{"compound": "Mg7SCl12", "space_group": "R-3", "method": "r2SCAN shifted to the HSE06 gap", "refractive index at 589 nm (E ⊥ c)": 1.77, "refractive index along the c axis at 589 nm": 1.78}
{"compound": "AlCr₂TiN₄", "space_group": "P3m1", "method": "r²SCAN", "D_calc [g cm⁻³]": 5.17, "energy relative to competing phases [meV per atom]": 31, "cohesive energy E_c [eV per atom]": 5.59, "D(E_F) [per eV per atom]": 0.15}
{"compound": "Li6CuCl8", "space_group": "I4/mmm", "method": "r2SCAN+U", "occupation n_3d per Cu atom": 9.3, "Cu 3d-band center vs. VBM (occupied states) [eV]": -3.50, "occupation n_3p per Cl atom": 5.7, "Cl 3p-band center vs. VBM (occupied states) [eV]": -1.99}
{"compound": "La2Ag", "space_group": "I4/mmm", "method": "r²SCAN", "logarithmic derivative of the magnetic moment with respect to volume": 1.01, "B [GPa]": 37.1}
{"compound": "YScAu₂", "space_group": "Amm2", "method": "r²SCAN", "remark": "elastically unstable", "C44 [GPa]": -1.5, "C55 [GPa]": 33.8, "C66 [GPa]": 52.0}
{"compound": "Ba₈In₂P", "space_group": "C2/m", "method": "r²SCAN", "first-neighbor distance r(Ba–P) [angstrom]": 3.16, "first-neighbor distance r(Ba–In) [angstrom]": 3.53}
{"compound": "Sc₃InS₆", "space_group": "R3", "system": "hydrogen in an interstitial position (Hᵢ)", "method": "DD-RSH-CAM", "trap level E_t − E_v (-/+) [eV]": 2.47, "trap depth E_c − E_t (-/+) [eV]": 0.27}
{"compound": "CoRh2Ir8", "space_group": "C2/m", "method": "r²SCAN", "C44 [GPa]": 243, "C55 [GPa]": 172, "C66 [GPa]": 240, "C15 [GPa]": -31.7, "C25 [GPa]": -1.1, "C35 [GPa]": 34.2}
{"compound": "Na₂SrSbF", "space_group": "P4/mmm", "method": "LDA", "C13 [GPa]": 16.03, "C33 [GPa]": 91.63, "C44 [GPa]": 24.40, "ν (Hill average)": 0.205, "longitudinal acoustic velocity (polycrystalline average) [km s⁻¹]": 4.475, "transverse sound velocity v_t of the polycrystalline aggregate [km s⁻¹]": 2.726}
{"compound": "cubic GeTe", "space_group": "Fm-3m", "system": "(311) surface", "method": "r²SCAN", "remark": "perhaps lowered by a distortion", "surface energy σ [J m⁻²]": 0.2}
{"compound": "InGaZnO4", "space_group": "P2/m", "system": "Hf on In's site next to W on In's site, an ordered alloy", "method": "HSE06", "remark": "Hf_In–W_In(+4) may not be converged; shallow levels aren't counted", "highest thermodynamically stable charge state [e]": 4}
{"compound": "NbMo₂W", "space_group": "P4/mmm", "method": "PBEsol", "calculated band gap E_g [eV]": 0.0}
{"compound": "Cd3ZnSe4", "space_group": "I-42m", "method": "Stillinger-Weber (force field)", "lowest optical-branch frequency at the BZ center (negative for an imaginary mode) [cm^-1]": 106.1}
{"compound": "MoMn2PtN", "space_group": "P4/mmm", "method": "r²SCAN", "plasma energy [eV]": 5.15, "Fermi velocity v_F (rms) [×10⁵ m/s]": 4.29, "product of resistivity and mean free path [×10⁻¹⁶ Ω m²]": 8.86, "smallest principal plasma frequency [eV]": 5.01, "largest intraband plasma frequency [eV]": 5.22, "resistivity scaling figure of merit ρλ for the best axis [×10⁻¹⁶ Ω m²]": 8.80}
{"compound": "Li₂PbGeTe₄", "space_group": "I4̄2m", "method": "rev-vdW-DF2", "hole effective mass (harmonic mean over directions) [m₀]": 0.382}
{"compound": "alpha-Si₃N₄", "system": "substitutional niobium impurity at the silicon site (NbSi), Wyckoff position 6c at (0.08, 0.51, 0)", "method": "DD-RSH-CAM", "zero-phonon line energy E_ZPL for capture of an electron by the defect with charge +1 [eV]": 4.01, "Franck–Condon relaxation energy on electron trapping by the +1 charge state [eV]": 0.71, "mean phonon energy ħω for electron capture at q = +1 [meV]": 116, "lower limit of the Huang-Rhys parameter for electron capture at q = +1": 6.1, "classical CC-diagram barrier to nonradiative electron trapping by a defect of charge +1 [eV]": 3.81, "emission peak energy for radiative electron capture in charge state +1 [eV]": 3.30}
{"compound": "ordered Sr₀.₂₅Ca₀.₇₅SnO₃", "space_group": "Pm", "method": "HSE06", "calculated minimum direct band gap [eV]": 4.09, "calculated energy gap including spin-orbit interaction [eV]": 3.98, "calculated min. direct gap (incl. SOC) [eV]": 4.10}
{"compound": "CaAg₂S₂", "space_group": "P3̄m1", "system": "holes", "method": "HSE06 + SOC", "S (300 K, doping 1e+18 cm⁻³) [μV/K]": 608, "S (300 K, doping 1e+19 cm⁻³) [μV/K]": 410, "S (300 K, doping 1e+20 cm⁻³) [μV/K]": 218, "S (300 K, doping 1e+21 cm⁻³) [μV/K]": 72}
{"compound": "C₁₈H₃₀N₄S₂", "space_group": "P1̄", "method": "r2SCAN+rVV10", "average QTAIM charge of C [e]": 0.22, "average QTAIM charge of H [e]": 0.03, "average QTAIM charge of N [e]": -1.28, "average QTAIM charge of S [e]": 0.09}
{"compound": "Mg₂VF₆", "space_group": "P4₂/mnm", "method": "r2SCAN+U", "shear modulus G [GPa]": 46, "tensile modulus [GPa]": 120}
{"compound": "HgCN2", "space_group": "R-3m", "method": "PBEsol", "mean atomic volume [Å^3/atom]": 14, "experiment": "HgCN2 (P21/c): volume = 15.25 Å³/atom (diffraction)"}
{"compound": "C₇H₄N₂F₂", "space_group": "P1̄", "method": "r2SCAN+rVV10", "C44 [GPa]": 7.5, "C55 [GPa]": 4.5, "C66 [GPa]": 9.5, "C14 [GPa]": -2.8, "C15 [GPa]": 0.6, "C16 [GPa]": -2.0}
{"compound": "Ti2NbAl5", "space_group": "Pmmm", "method": "HSE12s", "lowest optical-branch frequency at the BZ center (negative for an imaginary mode) [cm^-1]": 167.9}
{"compound": "ordered Sr₂SnSi₀.₅Ge₁.₅", "space_group": "Cm", "method": "r²SCAN", "mean atomic volume [Å^3/atom]": 28}
{"compound": "LiZn(100) (Fd3̄m)/IrO₂(110) (P4₂/mnm) interface", "method": "r2SCAN+rVV10", "ideal work of separation [J m⁻²]": 3.23, "shortest distance across the interface [angstrom]": 1.90, "Φ(LiZn) − Φ(IrO₂) [eV]": -2.72}
{"compound": "Nb₄RhPt₃", "space_group": "C2/m", "method": "r²SCAN", "remark": "metallic, and in good metals electrons carry most of the heat", "Pugh's ratio B/G": 2.12, "longitudinal wave velocity [km s⁻¹]": 5.41, "shear wave velocity [km s⁻¹]": 2.91, "average elastic wave velocity v_m [km s⁻¹]": 3.25, "θ_Debye [K]": 384, "κ_ph,min [W/(m·K)]": 0.98}
{"compound": "(110) Ti₄Ga₅Sn surface", "space_group": "P4/m", "system": "13.4 Å thick film", "method": "r²SCAN", "surface energy σ [J m⁻²]": 2.0}
{"compound": "Nb3SnS8", "space_group": "P-3m1", "method": "rVV10", "remark": "doubtful: the cell and its end members may not have kept one structure", "formation energy referenced to the P3̄m1 phases of SnS₂ and NbS₂ [meV per atom]": 52.01}
{"compound": "Sc₆NiAl₂", "space_group": "P6̄2m", "method": "r²SCAN", "reflectivity at 450 nm [%]": 43, "reflectivity at 550 nm [%]": 47, "reflectivity at 633 nm [%]": 49, "reflectivity at 650 nm [%]": 50}
{"compound": "Ce₆PuO₁₂", "space_group": "R3̄", "method": "r2SCAN+U", "plasma energy [eV]": 0.27, "Fermi velocity v_F (rms) [×10⁵ m/s]": 0.15, "product of resistivity and mean free path [×10⁻¹⁶ Ω m²]": 114, "smallest principal plasma frequency [eV]": 0.26, "largest intraband plasma frequency [eV]": 0.28, "resistivity scaling figure of merit ρλ for the best axis [×10⁻¹⁶ Ω m²]": 114}
{"compound": "Pd₄Ag", "space_group": "Immm", "method": "r2SCAN + SOC", "magnetic anisotropy constant K [MJ/m³]": 0.54, "magneto-crystalline anisotropy energy E_MCA [meV per magnetic atom]": 0.064, "spin-only magnetisation [T]": 0.15}
{"compound": "Zr₂Ti₃VO₂", "space_group": "Imm2", "method": "PBEsol", "remark": "without LO-TO splitting", "highest optical phonon frequency at Γ [cm^-1]": 540}